{"compound": "NiWO4", "space_group": "P2/c", "method": "r²SCAN+U", "IR intensity of the strongest mode [km/mol per formula unit]": 1368, "summed intensity of all IR-active modes per unit volume [km/mol per Å³]": 95.08, "IR intensity ratio I_max/ΣI [%]": 22, "maximum zone-center phonon frequency without the nonanalytic correction [1/cm]": 893, "measured": "highest zone-centre phonon = 892 cm⁻¹ (monoclinic wolframite, single crystal, 300 K, polarized Raman scattering)"}